{"compound": "MnNbO4", "space_group": "Pm", "method": "r2SCAN+U", "magnetization M [Bohr magnetons per atom]": 0.00}
{"compound": "cubic PbSe(100)/monoclinic MnPS3(001) heterojunction", "method": "r2SCAN+rVV10 with HSE06 band edges", "barrier height for holes going from PbSe to MnPS3 [eV]": 2.22, "barrier height for electrons going from MnPS3 to PbSe [eV]": -0.452}
{"compound": "SrLa2H8", "space_group": "Immm, #71", "method": "r2SCAN + spin-orbit coupling", "valence-band spin splitting [meV]": 0.00, "valence-band spin-splitting coefficient α [eV Å]": 0.00, "conduction-electron spin splitting [meV]": 0.00, "conduction band spin splitting parameter α_c [eV Å]": 0.00}
{"compound": "Na2PbPuCl8", "space_group": "P2/m, #10", "method": "r2SCAN+rVV10", "magnitude of m_s(Pu) with SOC [Bohr magnetons]": 3.68, "total spin magnetization with SOC [μB per formula unit]": 3.84}
{"compound": "GaPSSe3", "space_group": "P1, #1", "system": "with the lattice vectors of AlPSSe3", "method": "r2SCAN meta-GGA", "mean nearest-neighbour distance [Å]": 2.177, "average distance from the Ga site to its 4 nearest neighbors [Å]": 2.397}
{"compound": "La5Sn3As", "space_group": "P63/mcm, #193", "method": "r2SCAN meta-GGA", "ratio of absorption cross-section to particle volume for a small sphere suspended in water at wavelengths of 400 to 700 nm [μm²/μm³]": 15, "ratio of absorption cross-section to particle volume for a small sphere suspended in water at wavelengths of 700 to 1350 nm [μm²/μm³]": 5.8}
{"compound": "CdZnSSe", "space_group": "P-4m2, #115", "method": "N12", "lowest zone-centre optic mode frequency (negative when imaginary) [cm⁻¹]": 26.99}
{"compound": "corundum (Al2O3)", "system": "Ta_{Al} center", "method": "HSE06 hybrid DFT", "trap level E_t − E_v (-/2-) [eV]": 7.74, "trap depth E_c − E_t (-/2-) [eV]": 0.35}
{"compound": "Hg2CdSe2S", "space_group": "Cmc21, #36", "method": "r2SCAN+rVV10", "magnetization M [Bohr magnetons per atom]": 0.00}
{"compound": "ferroelectric LiTaO3", "space_group": "R3c, #161", "system": "O_{i} center, growth conditions giving the lowest defect formation energy", "method": "r2SCAN with HSE06 band edges", "energy of defect formation with the Fermi level at the gap centre [eV]": 2.99}
{"compound": "KNaPaF6", "space_group": "P-3, #147", "method": "r2SCAN shifted to the HSE06 gap", "long-wavelength limit of the optical refractive index n_∞": 1.49, "ion-clamped dielectric constant": 2.22, "n(589 nm)": 1.50, "birefringence Δn at long wavelengths": 0.012, "Δn(589 nm)": 0.012, "Abbe coefficient": 79}
{"compound": "K2Pt(CN)4", "space_group": "Pccn", "method": "r2SCAN shifted to the HSE06 gap", "threshold energy for direct absorption of 1 per micrometer [eV]": 3.20, "calculated absorption threshold measured from the band-gap energy [eV]": 0.00, "threshold energy for direct absorption of 10 per micrometer [eV]": 3.23, "direct absorption coefficient at 589 nm [per μm]": 0.00, "theoretical maximum power conversion efficiency of a 0.5 μm thick solar cell from direct absorption [%]": 2.8}
{"compound": "Sr3TeS2", "space_group": "Immm, #71", "method": "r2SCAN + spin-orbit coupling", "electronic band gap at the r2SCAN+SOC level [eV]": 2.13}
{"compound": "Ag3Ga2AlSe6", "space_group": "I-4", "system": "(105) surface, ending in Ag over Se, Ag, AlSe, Se, GaSe, Ag, Se, Ag and AlSe, from the bulk band edges", "method": "HSE06 hybrid DFT", "surface IP [eV]": 6.05}
{"compound": "SrLaO2At", "space_group": "P21/m", "method": "r2SCAN+rVV10", "electron occupation of the 6p subshell per astatine atom": 5.5, "VBM-referenced center of mass of the occupied At 6p partial DOS [eV]": -1.32}
{"compound": "Sr2PtO4", "space_group": "Cmmm, #65", "method": "r2SCAN meta-GGA", "mass per unit volume [g cm⁻³]": 6.128, "mean nearest-neighbour distance [Å]": 2.193, "a [Å]": 7.358, "b-axis lattice constant [Å]": 9.628, "lattice constant c [Å]": 3.322, "average distance from the Sr site to its 6 nearest neighbors [Å]": 2.492}
{"compound": "Bi3S4Cl", "space_group": "C2/m, #12", "method": "HSE06 hybrid DFT", "calculated smallest direct band-gap energy E_g,dir [eV]": 1.36, "calculated band gap including spin-orbit coupling [eV]": 0.48, "calculated smallest direct gap including spin–orbit coupling (SOC) [eV]": 0.72}
{"compound": "CsSnSe3", "space_group": "P-1, #2", "method": "r2SCAN+rVV10", "cesium electric field gradient (V_zz) [×10²¹ V/m²]": 4.50, "η_Q(Cs)": 0.53, "absolute value of eQV_zz/h at the cesium nucleus [MHz]": 0.374, "highest zero-field quadrupole resonance frequency of the Cs nuclei [MHz]": 0.078, "tin electric field gradient (V_zz) [×10²¹ V/m²]": -6.05, "η_Q(Sn)": 0.62}
{"compound": "CsKCAs2", "space_group": "C2/m, #12", "system": "superlattice with a 4 + 4 repeat", "method": "HSE06 hybrid DFT", "calculated E_g [eV]": 1.88}
{"compound": "Cd2Co3O8", "space_group": "P-1, #2", "method": "r2SCAN+U", "energy above hull (E_hull) [meV per atom]": 36, "mass per unit volume [g cm⁻³]": 6.25}
{"compound": "In5I6", "space_group": "C2/m, #12", "method": "r2SCAN+rVV10", "ρλ figure of merit along the worst transport axis [×10⁻¹⁶ Ω m²]": 116}
{"compound": "Mn7SiO12", "space_group": "I41/acd", "method": "vdW-DF3-opt2", "volume per atom [Å3/atom]": 10.4, "experimental value": "volume 10.19 Å³/atom (diffraction)"}
{"compound": "Pd2PtGe2", "space_group": "Cmc21, #36", "method": "DFT (PBEsol)", "volume per atom [Å3/atom]": 15.5}
{"compound": "NbSeO5", "space_group": "P1, #1", "method": "r2SCAN+rVV10 and r2SCAN", "Froehlich coupling parameter of the electron polaron": 4.62, "polaronic binding energy of a conduction electron [meV]": 329, "conduction-band polaron mass [m_0]": 10, "hole Fröhlich coupling constant": 5.38, "hole-polaron binding energy E_b [meV]": 390, "average longitudinal optical (LO) phonon energy [meV]": 67}
{"compound": "Nb3TiCN2", "space_group": "Immm, #71", "method": "DFT (PBEsol)", "electronic DOS in a window of about ±0.2 eV centered on the Fermi energy [states/eV per atom]": 0.496, "G_Hill [GPa]": 148.5, "modulus of elasticity (Hill average) [GPa]": 376.1, "isotropic Poisson ratio (VRH)": 0.266, "v_L (polycrystal) [km s⁻¹]": 7.912, "transverse acoustic velocity v_T in polycrystalline form [km s⁻¹]": 4.468}
{"compound": "L10 NiPt", "space_group": "P4/mmm", "method": "r2SCAN meta-GGA", "Ni–Pt nearest-neighbor distance [Å]": 2.62}
{"compound": "PbFCl-type NdOCl", "system": "C_{O} center", "method": "r2SCAN with HSE06 band edges", "remark": "further charges may be stable; 4f levels left out", "trap level E_t − E_v (4+/3+) [eV]": 2.11, "trap depth E_c − E_t (4+/3+) [eV]": 3.96, "trap level E_t − E_v (3+/2+) [eV]": 2.32, "trap depth E_c − E_t (3+/2+) [eV]": 3.75, "trap level E_t − E_v (2+/+) [eV]": 2.90, "trap depth E_c − E_t (2+/+) [eV]": 3.16}
{"compound": "BaSn(OH)6", "space_group": "P21/c, #14", "method": "r2SCAN meta-GGA", "volume per atom [Å3/atom]": 10.3, "experimental value": "volume 10.34 Å³/atom (293 K, diffraction)"}
{"compound": "GaNpBr4", "space_group": "Imma, #74", "method": "HSE06 hybrid DFT", "calculated E_g [eV]": 2.98}
{"compound": "CaCuAl3", "space_group": "Pnma, #62", "method": "r2SCAN meta-GGA", "electron occupation of the 3d subshell per copper atom": 9.7, "occupied Cu 3d band center relative to the Fermi level [eV]": -4.12, "electron occupation of the 3p subshell per aluminum atom": 2.5, "occupied Al 3p band center relative to the Fermi level [eV]": -3.20}
{"compound": "InAlP2", "space_group": "I-42d", "system": "P on Al's site", "method": "r2SCAN with HSE06 band edges", "number of unpaired electrons (q = +2)": 0.00, "number of unpaired electrons (q = +1)": 1, "number of unpaired electrons (q = 0)": 0.00, "number of unpaired electrons (q = -1)": 1}
{"compound": "orthorhombic SrGa2Te4(010)/zircon-type HfSiO4(100) heterojunction", "method": "r2SCAN+rVV10 with HSE06 band edges", "barrier height for holes going from SrGa2Te4 to HfSiO4 [eV]": 3.99, "barrier height for electrons going from HfSiO4 to SrGa2Te4 [eV]": -2.45}